Calculated properties

With CAM-B3LYP, we obtain for gamma-InSe (R3m) (+2.4% biaxial strain in the (10-10) plane) a calculated smallest direct gap of 3.368 eV. Experiment gives unstrained InSe (rhombohedral, R3m) a smallest direct gap of 1.35 eV.
Calculations on Sr3Ti2VO8 (P-3m1) with HSE yield a sizes of the largest moments within atomic spheres (V) of 2.12 μB.
With r2SCAN+U shifted to the HSE06 gap, we obtain for F10Rb4V3 (No. 139) an onset of direct absorption at 1 per μm of 5.54 eV, a calculated onset above band gap of 1.92 eV, an onset of direct absorption at 10 per μm of 5.81 eV, a direct absorption at 589 nm of 0.00 per μm and an efficiency of an ideal solar cell 0.5 μm thick by direct absorption of 0.0 %.
Calculations on rhombohedral Bi2Te3 (R-3m) with HSE06+D3 yield a lattice constant a of 4.381 Å, a lattice constant c of 31.10 Å, a density of 7.719 g/cm³, a mean distance to the nearest neighbour of 3.086 Å, a shortest distance from Te to its first shell of neighbours of 3.047 Å and a longest distance from Te to its first shell of neighbours of 3.243 Å. Experimentally, it has a = 4.383, c = 30.487 Å (tellurobismuthite, hexagonal axes) and a density of 7.7 g/cm³ (tetradymite).
With r2SCAN + SOC, we obtain for holes in C7H7LaN2O8 (P-1) (remark: The holes are so heavy that they may hop rather than move in bands, which the calculation assumes) a Seebeck coefficient at 600 K (doping 1e+18 per cm³) of 782 μV/K, a Seebeck coefficient at 600 K (doping 1e+19 per cm³) of 584 μV/K, a Seebeck coefficient at 600 K (doping 1e+20 per cm³) of 386 μV/K and a Seebeck coefficient at 600 K (doping 1e+21 per cm³) of 193 μV/K.
With r²SCAN, we obtain for CaPd4Pt2 (No. 139) a volume of 16.9 Å³ per atom.
With HSE, we obtain for Cr3TeI7 (P3m1) a calculated band gap of 1.28 eV.
With HSE, we obtain for the nitrogen-titanium pair (N_O–Ti_Zr) in monoclinic zirconia (No. 14) (remark: N_O–Ti_Zr(+7) may not be converged) a net spin moment (charge +7) of 0 μB.
Calculations on KTlHg2Sb2 (P-3m1) with GGA-PBEsol yield a volume of 31.7 Å³ per atom.
With HSE, we obtain for the nitrogen-phosphorus pair (N_O–P_Si) in zirconium silicate (No. 141) (remark: N_O–P_Si(+5) may not be converged; the host may rearrange around N_O–P_Si(+5)) a net spin moment (charge +5) of 1 μB.
Calculations on magnesium substituting for indium (Mg_In) in As3Ga2In (No. 9) (at the allowed chemical potentials that minimize its formation energy) with r2SCAN+rVV10 with HSE06 band edges yield a formation energy with Fermi level at valence band top (charge 0) of 0.85 eV and a formation energy with Fermi level at valence band top (charge -1) of 0.87 eV.
Calculations on single-layer ZrSe2 in contact with Ga(010) with r2SCAN+rVV10 with HSE06 band edges (remark: this method failed a lab check: a barrier's change between two contacts, against spectra) yield an electron barrier of 0.257 eV and a hole barrier of 0.785 eV.
With r²SCAN, we obtain for O6PtSbSr2 (No. 12) (remark: without LO-TO splitting) a top optical phonon of 762 cm⁻¹.
With r2SCAN+rVV10, we obtain for TlLuS2 (P63/mmc) a hole mass (in the ab plane) of 0.67 m_e and a hole mass (along c) of 0.19 m_e.
Calculations on ordered FeGe0.5Si0.5 (No. 123) with GGA-PBEsol yield an elastic constant C33 of 378.1 GPa, an elastic constant C44 of 55.65 GPa, a Poisson's ratio (Hill average) of 0.345, a longitudinal speed of sound in a polycrystal of 6.446 km/s, a transverse speed of sound in a polycrystal of 3.138 km/s and an elastic Debye temperature of 473.0 K.
Calculations on ordered Al0.5Ga0.5N (No. 115) (m/n superlattice, m = 2, n = 2) with GGA-PBEsol yield a mean lattice thermal conductivity at 300 K of 108.0 W/(m K), a lattice thermal conductivity across the c axis at 300 K of 125.0 W/(m K), a lattice thermal conductivity along the c axis at 300 K of 74.06 W/(m K) and a mean lattice thermal conductivity at 300 K with a single isotope of each element of 116.0 W/(m K).
Calculations on AgCa6In (No. 139) with r²SCAN yield an energy above hull of 68 meV/atom, a cohesive energy of 2.44 eV/atom and a density of 2.76 g/cm³.
Calculations on Sc2Ni (Fd-3m) with r²SCAN yield a vibrational free energy (50 K) of 30 meV/atom, a vibrational free energy (100 K) of 26 meV/atom, a vibrational free energy (200 K) of 7 meV/atom, a vibrational free energy (298 K) of -24 meV/atom, a vibrational free energy (600 K) of -159 meV/atom and a vibrational free energy (1000 K) of -399 meV/atom.
With r²SCAN, we obtain for AlAu11Ba (No. 12) a quadrupole coupling size (Al) of 10.6 MHz and a highest NQR line (Al) of 3.16 MHz.
With r2SCAN+rVV10 with HSE06 band edges, we obtain for hydrogen in an interstitial position (H_i) in rhombohedral bismuth triiodide (at the allowed chemical potentials that minimize its formation energy) (remark: further charges may be stable) a formation energy with Fermi level at valence band top (charge +1) of 0.17 eV and a formation energy with Fermi level at valence band top (charge -1) of 3.88 eV.
With r2SCAN+rVV10, we obtain for Ag6Br5F (P3m1) a mean Bader basin volume (Ag) of 21.2 Å³, a mean Bader basin volume (Br) of 31.6 Å³ and a mean Bader basin volume (F) of 15.9 Å³.
Calculations on Pt8Al21 (I41/a) with r²SCAN yield an electrons per atom (filled shells, Pt 5d) of 9.0, a band centre from the Fermi level (filled shells, Pt 5d) of -4.98 eV, an electrons per atom (filled shells, Al 3p) of 2.2 and a band centre from the Fermi level (filled shells, Al 3p) of -4.65 eV.
Calculations on Mo3Se4 (No. 148) with r²SCAN yield a calculated widest gap near the Fermi level of 1.252 eV and a calculated gap between filled and empty levels of 0.028 eV. When Mo3Se4 (R-3) is measured, the band gap is 0 eV (Chevrel phase, a metal, no gap).
Calculations on chalcopyrite-type zinc germanium phosphide (geometry optimized with r2SCAN) with G0W0 and the Wannier-Mott model, for the lowest exciton, which may be dark or indirect (remark: estimated for the indirect exciton, with the direct one at 2.08 eV, and with the binding by the Wannier–Mott model) yield a calculated optical gap of 1.97 eV. Experiment gives ZnGeP2 (I-42d) a band gap of 2.0 eV (single crystal, absorption edge and electroreflectance).
With r2SCAN+U, we obtain for MnO2 (Fd-3m) a Curie temperature of 45 K, a mean field temperature of 93 K, a Curie Weiss temperature of 93 K, a magnon bandwidth of 30 meV, a spin wave stiffness of 5.6 meV Å² and an exchange stiffness of 0.21 pJ/m. In experiments on it, the Curie-Weiss temperature is -104 K (λ (spinel type), Li removed by acid leaching).
With r²SCAN, we obtain for ordered Ga0.5Al0.5BAs2 (No. 44) a hole mass (harmonic mean over directions) of 0.219 m_e and an energy relative to the Amm2 order of 30.22 meV/atom.
Calculations on Nb2SbTi (No. 40) with HSE yield a density of states within about 0.2 eV of the Fermi level of 0.871 states/eV per atom.
With r²SCAN, we obtain for Y4HfZn5 (P4/mmm) an absorption of a small sphere in water (400 to 700 nm) of 15 μm²/μm³ and an absorption of a small sphere in water (700 to 1350 nm) of 6.0 μm²/μm³.
With r²SCAN, we obtain for CuS3ScTl (No. 11) a mean interband ε2 from 800 to 2500 nm of 4.5.
Calculations on the (001) surface of La2Rh2Zn (C2/c) (3.8 Å film) with HISS yield a work function of 2.80 eV.
With r²SCAN, we obtain for the (100) facet of K2O3Sn2 (No. 134) a surface ionization energy of 2.69 eV.
With r²SCAN, we obtain for ordered SrGa0.5Al0.5 (No. 11) a width of hyperbolic range of 0.00 eV and a mean interband ε2 from 800 to 2500 nm of 18.